First-principles data

We ran PET-OMAD-S (machine-learned potential) on BaPd (Cmcm) and found that its bulk modulus B0 is 33 GPa.

When NaCl-type BaSe (external pressure of 2 GPa) is calculated with PET-OMat-S (machine-learned potential), the atomic volume is 35.5 Å3/atom. In the lab, BaSe (Fm-3m) at ambient pressure shows a volume of 35.94 Å³/atom (diffraction).

When chalcopyrite Ga0.5Al0.5P is calculated with DFT-PBEsol, the directionally averaged hole effective mass (harmonic mean) is 0.276 m0, the GH is 49.10 GPa, the VRH Young's modulus is 123.7 GPa, the C11 is 130.9 GPa and the C12 is 63.35 GPa.

We ran r2SCAN+rVV10 on Cs4IO(IO3)3 (P1) and found that its mass per unit volume is 5.07 g/cc, its energy relative to competing phases is 63 meV atom⁻¹ and its E_coh per atom is 3.16 eV atom⁻¹.

We ran DFT-PBEsol on NaInSe2 (R-3m) (at 1 GPa) and found that its (V − V0)/V0 is -2.271 %.

We ran r2SCAN+rVV10 on CaMnBi2 (P4/nmm) and found that its theoretical Eg is 0.00 eV. In the lab, it shows a band gap of 0 eV (a metal, no gap).

When SmBe2Si2 (I4/mmm) is calculated with DFT-r2SCAN, the atomic volume is 15.2 Å3/atom.

We ran PBEsol+DMFT at 600 K with a fixed double counting on LuCoSn (Pnma) and found that its relative DMFT spectral weight of the magnetic ions at the poorer gap edge (taken as 0 for no gap or a gap set by a wide band) is 0.0 %.

When Au3CuSn4 (P2/m) is calculated with DFT-PBEsol, the electronic DOS in a window of about ±0.4 eV centered on the Fermi energy is 0.351 states/eV per atom.

When CeNi2Al5 (Immm) is calculated with DFT-r2SCAN, the formation energy from the elements is -0.62 eV atom⁻¹.

When HfZr3C2N2 (Cmmm) is calculated with PET-MAD-S 1.6 (machine-learned potential), the formation energy from the elements is -1.57 eV atom⁻¹.

We ran DFT-PBEsol on zinc-blende BeS (F-43m) (at 6 GPa) and found that its theoretical lowest direct bandgap is 5.517 eV.

We ran r2SCAN+rVV10 on TcO3F (P21/c) and found that its atomic volume is 12.8 Å3/atom. Measurements on TcO3F (P21/c) find a volume of 13.40 Å³/atom (158 K, diffraction).

We ran DFT-r2SCAN on Co3P (I-4) and found that its magnetization M is 0.94 μ_B/atom.

We ran DFT-r2SCAN on delta-MoN (P63mc) and found that its mass per unit volume is 9.09 g/cc, its E_coh per atom is 5.72 eV atom⁻¹ and its DOS at EF is 0.34 per eV per atom. As measured, MoN (hexagonal) has a density of 9.18 g/cm³ (theoretical (full) density).

When an isolated sheet of W2Mo2S7Se (Pm) (N = 2 layers) is calculated with PBE+D3(BJ), the cleavage energy is 0.57 J/m^2.

We ran r2SCAN+U+rVV10 on FeBrCl2 (C2/c) and found that its mass per unit volume is 3.79 g/cc and its energy relative to competing phases is 82 meV atom⁻¹.

When Ga2AlN3 (P3m1) (under biaxial strain of +2% in the (0001) plane) is calculated with DFT-PBEsol, the perpendicular strain ε⊥ along the (0001) normal is -0.813 %.

We ran DFT-PBEsol on ThNi2Si2 (I4/mmm) and found that its theoretical Eg is 0.00 eV.

We ran PET-OMAD-S (machine-learned potential) on osarsite (OsAsS) and found that its GH is 110.9 GPa, its VRH Young's modulus is 272.9 GPa, its Poisson's ratio from the Hill-averaged bulk and shear moduli is 0.230, its speed of sound (longitudinal, polycrystalline) is 5.580 km/s, its transverse sound velocity vt of the polycrystalline aggregate is 3.304 km/s and its Debye temperature from elastic constants is 430.7 K.

When ScTa4B4C (Immm) is calculated with DFT-PBE, the formation energy from the elements is -0.76 eV atom⁻¹.

We ran DFT-r2SCAN on the (111) surface of Li2PtAl (F-43m) and found that its specific surface energy is 0.87 J/m^2.

When fcc Pt (under biaxial strain of +1.5% in the (001) plane) is calculated with DFT-PBEsol, the basal-plane ρλ is 3.540 10⁻¹⁶ Ω m², the c-axis resistivity–mean free path product is 3.443 10⁻¹⁶ Ω m², the energy difference ΔE with respect to the unstrained lattice is 4.074 meV atom⁻¹ and the average in-plane stress (tensile positive) is 3.013 GPa.

We ran DFT-r2SCAN on TlSnCl3 (R3c) and found that its atomic volume is 34.5 Å3/atom.

When G-phase Ta6Ni16Si7 is calculated with DFT-PBE (remark: doubtful: it includes the strain energy of another functional's geometry), the formation energy from the elements is -0.59 eV atom⁻¹.

When CrBrCl (Cmc21) is calculated with r2SCAN+rVV10, the atomic volume is 24.4 Å3/atom.

When AgCu2Au (P3m1) (under biaxial strain of -1.2% in the (10-10) plane) is calculated with PET-MAD-S 1.6 (machine-learned potential), the energy difference ΔE with respect to the unstrained lattice is 2.257 meV atom⁻¹ and the average in-plane stress (tensile positive) is -2.052 GPa.

We ran DFT-PBEsol on shandite-type Ni3Sn2S2 (R-3m) (-1.2% axial strain in the [0001] direction) and found that its lattice constant a is 5.447 Å, its unit-cell parameter c is 12.87 Å, its mass per unit volume is 7.193 g/cc, its average nearest-neighbor distance is 2.310 Å, its minimum first-shell distance around Sn is 2.660 Å and its maximum first-shell bond length around tin is 2.814 Å. As measured, unstrained Ni3Sn2S2 (R-3m) has a = 5.461, c = 13.188 Å. As measured, unstrained Ni3Sn2S2 (rhombohedral, R-3m) has a density of 6.97 g/cm³ (calculated from X-ray cell).

When anti-rutile Ti2N is calculated with PBEsol with the coupling to phonons, the electronic heat capacity coefficient γel is 4.33 mJ/(mol K²).

When Si2ON2 (Cmc21) is calculated with r2SCAN+D4, the atomic volume is 11.8 Å3/atom. As measured, Si2ON2 (Cmc21) has a volume of 11.70 Å³/atom (diffraction).

When perovskite LaNiO3 (R-3c) is calculated with r2SCAN+U, the magnetization M is 0.20 μ_B/atom.

When CrThS3 (Pnma) is calculated with DFT-r2SCAN, the atomic volume is 20.8 Å3/atom.